According to PBEsol, Al3NiPtRh in P4mm has a mean atomic volume of 13.1 Å3/atom.
At the PET-OMat-S (machine-learned potential) level, MoWCSi in Pmm2 shows a Voigt–Reuss–Hill shear modulus of 97.98 GPa, an isotropic Young's modulus in the Voigt–Reuss–Hill (VRH) scheme of 258.9 GPa, a Hill-averaged Poisson ratio of 0.321, a longitudinal wave speed c_L in a polycrystal of 6.071 km/s, a v_t (polycrystal) of 3.115 km/s and a Debye temperature derived from elastic moduli of 440.1 K.
According to r²SCAN, Al2CuNi in P4/mmm has an E_f of -0.48 eV/atom.
At the r²SCAN level, NiCuGa in P3m1 (on the lattice of NiCuAl) shows a mean density of states in a window of roughly ±0.2 eV centred on E_F of 0.529 states/eV per atom, a Fermi-surface average of v_F of 5.057 10⁵ m/s, a directionally averaged bare plasma frequency of 6.022 eV, an in-plane Drude plasma frequency of 5.648 eV, a Drude plasma energy ħω_p along the c axis of 6.709 eV and a directionally averaged resistivity–mean free path product of 8.486 10⁻¹⁶ Ω m².
According to r²SCAN, KNaSiO3 in C2/m has a ρ of 2.44 g/cm³, a formation energy ΔE_cp relative to the most competing phases of 75 meV per atom and a cohesive energy (E_coh) of 4.99 eV/atom.
According to rev-vdW-DF2, boron nitride (BN) in P-6m2 has a cell length a of 2.512 angstrom, a cell length c of 6.493 angstrom, a ρ of 2.323 g/cm³, a mean NN distance of 1.450 angstrom, a minimum first-shell distance around B of 1.450 angstrom and a maximum first-shell bond length around boron of 1.450 angstrom. Experiment gives it a = 2.504, c = 6.661 Å (α, hexagonal). Experiment gives BN (cubic, zincblende, F-43m) a density of 3.48 g/cm³ (theoretical density).
At the PBE level, NaCl-type barium monosulfide (+2.4% isotropic strain within the (001) plane) (remark: without LO-TO splitting) shows a top zone-centre optical mode of 151 cm^-1. Experiment gives unstrained BaS (Fm-3m) a highest zone-centre phonon of 150 cm⁻¹ (infrared reflection TO mode).
According to r²SCAN, Hf4In3N3 in R-3m has a net magnetic moment μ of 0.00 μ_B/atom.
According to r2SCAN, for the best-conducting or the mean polarisation, Ti5MgN6 in C2/m (remark: above a zero of ε1 at 2.31 eV that is too damped to count) has an energy of the first plasmon for the polarisation of highest conductivity or averaged over polarisations of 12.01 eV.
At the HSEsol level, ScLuCl3 in C2/m shows a computed minimum direct band gap of 1.51 eV, a ρ of 3.99 g/cm³ and a formation energy ΔE_cp relative to the most competing phases of -11 meV per atom.
According to HSE06, Fe3P4Se2 in P21/c has a computed minimum direct band gap of 1.91 eV.
At the r²SCAN level, HgSr2K2 in I4/mmm shows a net magnetic moment μ of 0.00 μ_B/atom.
According to r2SCAN+rVV10, RhCuRb2Br6 in I4 (remark: without LO-TO splitting) has a top zone-centre optical mode of 228 cm^-1.
According to r²SCAN, CoMnBaP2 in Cmme (remark: the magnetic order is undecided) has a largest local moment of 3.32 Bohr magnetons, a saturation magnetization of 0.24 T and a Fermi-level spin polarization magnitude of 54 %.
At the PBE level, vanadyl arsenate (VO(AsO4)) in P4/n shows a net magnetic moment μ of 0.00 μ_B/atom.
According to a calculation of effective masses (r2SCAN on HSE06's structure, without spin-orbit coupling), Al2Na2Sb2O7 in P-3m1 has an effective hole mass m_h* along the direction of smallest mass of 0.90 m₀, an effective hole mass m_h* along the direction of largest mass of 4.90 m₀, a splitting between the top two valence bands at the VBM of 0.37 eV, a minimum CB to CB+1 separation ΔE_min around the CBM of 1.46 eV and a smallest separation ΔE_min to the next band for near-edge hole states of 0.28 eV.
At the PBEsol level, alpha-scandium (uniaxial strain ∥ [0001]: -3%) shows a cell length a of 3.297 angstrom, a cell length c of 4.929 angstrom, a ρ of 3.217 g/cm³, a mean NN distance of 3.114 angstrom, a minimum first-shell distance around Sc of 3.114 angstrom and a maximum first-shell bond length around scandium of 3.297 angstrom. Measurements on unstrained Sc (α, P63/mmc) find a = 3.309, c = 5.268 Å (298 K) and a density of 2.99 g/cm³ (293 K).
At the HSE06 level, PtI2Br2 in Cmmm shows a computed bandgap of 0.90 eV.
At the PBEsol level, fcc metallic silver shows a ρ(300 K) of 1.6 μΩ·cm. In experiments on Ag (Fm-3m), the resistivity is 1.62 μΩ cm (300 K, conductivity).
At the PET-OMAD-S (machine-learned potential) level, Ag3Sr in Pm-3m (remark: doubtful: the cell and its end members may not have kept one structure) shows a mixing energy relative to Sr and Ag in the Fm-3m structure of 11.86 meV per atom.
According to r²SCAN, germanium(II) sulfide (GeS) in P63/mmc has an E_f of -0.05 eV/atom. Experiment gives GeS (Pnma) a formation enthalpy of -69 kJ/mol (298 K).
According to a learned potential, quasi-harmonic to first order, on a structure that the potential relaxed and DFT didn't, CuNaSe in P63/mmc has a MLIP-predicted CLTE at T = 300 K, averaged over the three axes of 23.9 ×10⁻⁶ K⁻¹, a thermodynamic Grüneisen parameter at 300 K computed with a machine-learned interatomic potential of 1.22, an α_V K_T (300 K, ML potential) of 2.47 MPa/K, a lattice thermal expansion coefficient (1/a)(da/dT) at 300 K with an ML potential of 11.4 ×10⁻⁶ K⁻¹, a linear thermal expansion coefficient along the b axis at 300 K from a machine-learned potential of 11.4 ×10⁻⁶ K⁻¹ and an axial thermal expansivity (1/c)(dc/dT) at 300 K from an ML potential of 48.9 ×10⁻⁶ K⁻¹.
At the r2SCAN+U level, NiRbO3 in P63/mmc shows a largest local moment of 0.29 Bohr magnetons, a saturation magnetization of 0.15 T, a Fermi-level spin polarization magnitude of 100 % and an energy of the lowest non-ferromagnetic order relative to the ferromagnetic state of 5 meV per magnetic atom.
According to rVV10, a nanosheet of MgSiTe3 in R3m (3L) has an energy of cleavage of 0.39 J m⁻².